Simulation summary

crystal  space group  system  functional  result  experiment
demicheleite-(Br) (BiSBr)  Pnma  structure from r2SCAN with the rVV10 vdW correction  LC-ωPBE  computed minimum vertical gap between the valence and conduction bands 7.32 eV  BiSBr (Pnma): smallest direct gap = 1.97 eV (nanostructure, diffuse reflectance)
VMo3  Fm-3m  -  r²SCAN  calculated density 9.38 g/cc; decomposition energy ΔE_d (compound minus competing phases) 3 meV atom⁻¹; E_coh 5.48 eV atom⁻¹; N(E_F) 0.50 per eV per atom  -